DFT (r2SCAN) predicts that SnWTa14 (Cmmm, No. 65) has an energy above the convex hull of 50 meV per atom, a cohesive energy of 7.68 eV per atom, an electronic density of states at the Fermi level N(E_F) of 1.06 per eV per atom, a bare linear specific-heat coefficient γ_b of 40.0 mJ/(mol K²), a volumetric mass density of 16.32 g cm⁻³ and a formation energy per atom including spin-orbit coupling of -0.017 eV per atom.

PBEsol+DMFT gives GaPd2SrP (I4mm, No. 107) an electronic specific heat coefficient C_el/T of 4.850 mJ/(mol K²).

r2SCAN+rVV10 gives Mn3Rb2S4 (Ibam, No. 72) a Cv (T = 50 K) of 73.8 J/(mol K), a Cv (T = 100 K) of 136.8 J/(mol K), a Cv (T = 200 K) of 191.7 J/(mol K), a Cv (T = 298 K) of 207.9 J/(mol K), a Cv (T = 600 K) of 220.5 J/(mol K) and a Cv (T = 1000 K) of 223.2 J/(mol K).

DFT (r2SCAN) gives NbAs (I41md) a Cv (T = 50 K) of 7.4 J/(mol K), a Cv (T = 100 K) of 25.8 J/(mol K), a Cv (T = 200 K) of 41.4 J/(mol K), a Cv (T = 298 K) of 45.8 J/(mol K), a Cv (T = 600 K) of 48.8 J/(mol K) and a Cv (T = 1000 K) of 49.4 J/(mol K). In experiments on it, the heat capacity is 46.08 J/(mol K) (Weyl semimetal phase, single crystal, 300 K, thermal relaxation calorimetry).